## triclinic C16H20Cl2NiO10 in P-1
r2SCAN+rVV10 results
K0: 16 GPa

## hexagonal Sc3AlO in P63/mmc
DFT (r2SCAN) results
average volume of scandium atoms by Bader partitioning: 12.8 Å³
average volume of aluminum atoms by Bader partitioning: 35.1 Å³
average volume of oxygen atoms by Bader partitioning: 11.3 Å³

## tetragonal Ti5Co4Ir in P4/mmm
DFT (r2SCAN) results
intraband plasma frequency: 3.23 eV
rms Fermi velocity ⟨v_F²⟩^(1/2): 3.23 ×10⁵ m/s
interconnect figure of merit ρλ: 16.0 ×10⁻¹⁶ Ω m²
smallest principal plasma frequency: 1.70 eV
max. plasma freq.: 3.77 eV
ρ × λ (best axis): 11.9 ×10⁻¹⁶ Ω m²

## MgZn5S3Te3 in P3m1, +0.75% uniaxial strain along [11-20]
DFT (LDA) results
calculated smallest direct gap: 0.302 eV

## orthorhombic CsCuCm2S4 in Cmcm
r2SCAN+rVV10 results
size of the Cu NMR quadrupolar coupling CQ: 14.5 MHz
highest nuclear quadrupole resonance frequency of copper: 7.41 MHz

## tetragonal Zr6GaTe in I4/mmm
DFT (r2SCAN) results
heat of formation: -0.4 eV per atom

## orthorhombic Pd6Pt5In in Cmmm
DFT (r2SCAN) results
mean interband ε″ (800–2500 nm): 60

## BaGeO3 in C2/c
DFT (r2SCAN) results
me*: 0.45 mₑ

## trigonal AlSiAsS in P3m1
r2SCAN and r2SCAN+rVV10 results
high-frequency relative permittivity: 7.09
lattice contribution to the permittivity ε_latt: 1.23
refr. index: 2.66
refractive index anisotropy (Δn): 0.571
below-bandgap Fresnel reflectance: 0.206
clamped-ion polarisability: 14.5 Å³ per formula unit

## La2MnRh4Ge3 in P-4m2
DFT (r2SCAN) results
mean net atomic charge of La from Bader analysis: 1.59 e
mean net atomic charge of Mn from Bader analysis: 0.64 e
mean net atomic charge of Rh from Bader analysis: -0.90 e
mean net atomic charge of Ge from Bader analysis: -0.08 e

## Mo2Se3S in P3m1
DFT (r2SCAN) results
refractive index for light polarized perpendicular to the c axis: 3.971
refractive index for polarisation parallel to the c-axis: 2.561

## tetragonal Pd7InSb2As2 in I4/mmm
DFT (r2SCAN) results
As 4p PDOS at EF (states/eV/As atom): 0.47

## hexagonal LaRh4B in P6/mmm
DFT (r2SCAN) results
hyperbolic bandwidth: 0.00 eV
mean interband ε″ (800–2500 nm): 41

## cubic Cs2AgBiBr6
r2SCAN+rVV10 results
calculated minimum direct band gap with spin-orbit coupling: 1.92 eV
experiment: Cs2AgBiBr6 (Fm-3m): smallest direct gap = 2.5 eV (film, optical absorption)

## Ag2GeTe3 in Cc
r2SCAN+rVV10 results
m*_DOS (electrons): 0.083 mₑ
effective conduction band density of states (300 K): 6e+17 cm^-3
splitting between the lowest and second-lowest conduction bands: 0.56 eV
hole eff. mass: 0.42 mₑ
mdh*: 1.3 mₑ
VB effective density of states at 300 K: 3.8e+19 cm^-3

## RbAl2F7 in P2/m
DFT (r2SCAN) results
energy above the ground-state hull: 42 meV per atom
cohesive energy of the solid: 5.11 eV per atom
mass density: 3.23 g/cm3

## triclinic CsSiS3 in P-1
DFT (PBEsol) results
K0: 24 GPa

## tetragonal Ti2IrPt in P4/mmm
DFT (r2SCAN) results
heat of formation: -1.0 eV per atom

## CuFeS2 in I-42d, at 300 K
DFT (r2SCAN) results
phonon frequency at which cumulative κ_lat reaches 50% of the total: 37 cm⁻¹
phonon frequency at which cumulative κ_lat reaches 90% of the total: 65 cm⁻¹

## weberite-type La3TaO7 in Cmcm, (101) surface
DFT (r2SCAN) results
surface IP: 5.9 eV

## trigonal CsSrScBr6 in P-31c
r2SCAN+rVV10 results
in-plane (ab) electron effective mass: 31 mₑ
effective electron mass in the c direction: 36 mₑ

## Cs2TiI4Cl2 in C2/m
r2SCAN+rVV10 results
m*_DOS (electrons): 5.6 mₑ
effective conduction band density of states (300 K): 3.3e+20 cm^-3
splitting between the lowest and second-lowest conduction bands: 0.13 eV
hole eff. mass: 1.5 mₑ
mdh*: 4.3 mₑ
VB effective density of states at 300 K: 2.2e+20 cm^-3

## Ca3GeO (121) [Imma]/Ge (110) [Fd-3m] junction, coincidence cell 2
r2SCAN+rVV10 results
work of separation: 1.71 J m⁻²
d_min (film–substrate): 2.34 angstrom

## orthorhombic Mn2BiSb in Pmmn
DFT (r2SCAN) results
mass density: 7.96 g/cm3
ΔE vs. competing phases: -3 meV per atom
cohesive energy of the solid: 2.96 eV per atom
total DOS at the Fermi energy: 0.41 per eV per atom